{"compound": "Cs2Nb3TcO12", "space_group": "P2_1, monoclinic", "method": "r2SCAN", "ε_elec from r2SCAN": 4.83}
{"compound": "Li2PbO3", "space_group": "C2/c", "method": "r2SCAN", "ε_elec from r2SCAN": 4.85}
{"compound": "Cs2NaAsI6", "space_group": "Fm-3m", "method": "r2SCAN", "ε_elec from r2SCAN": 4.54}
{"compound": "Be3WN4", "space_group": "Pmn2_1, orthorhombic", "method": "r2SCAN", "ε_elec from r2SCAN": 5.86}
{"compound": "PbHgP2Se6", "space_group": "P-1, triclinic", "method": "r2SCAN", "ε_elec from r2SCAN": 7.71}
{"compound": "K3Pb2Sn4H3", "space_group": "P31m, trigonal", "method": "r2SCAN", "ε_elec from r2SCAN": 12.46}
{"compound": "K2PtH4", "space_group": "I4/mmm, tetragonal", "method": "r2SCAN", "ε_elec from r2SCAN": 2.76}
{"compound": "Cs2Tl3I5Br2", "space_group": "P4/mmm, tetragonal", "method": "r2SCAN", "ε_elec from r2SCAN": 5.31}
{"compound": "PCl3", "space_group": "Pnma", "method": "r2SCAN", "ε_elec from r2SCAN": 2.84}
{"compound": "lithium gallate", "space_group": "Pna2_1, orthorhombic", "method": "r2SCAN", "ε_elec from r2SCAN": 3.11, "experiment": "electronic permittivity = 2.93 (along b, by spectroscopic ellipsometry)"}
{"compound": "K5AgP2", "space_group": "R-3m, rhombohedral", "method": "r2SCAN", "ε_elec from r2SCAN": 5.23}
{"compound": "LiGe2N3", "space_group": "Cmc2_1, orthorhombic", "method": "r2SCAN", "ε_elec from r2SCAN": 4.82}
{"compound": "Bi2OS2", "space_group": "P4/nmm, tetragonal", "method": "r2SCAN", "ε_elec from r2SCAN": 13.43}
{"compound": "Cs4GeI3Br3", "space_group": "R3c, rhombohedral", "method": "r2SCAN", "ε_elec from r2SCAN": 3.25}
{"compound": "Ba2CdSe3", "space_group": "Pnma, orthorhombic", "method": "r2SCAN", "ε_elec from r2SCAN": 5.62}
{"compound": "tribarium silicate", "space_group": "I4/mcm, tetragonal", "method": "r2SCAN", "ε_elec from r2SCAN": 3.56}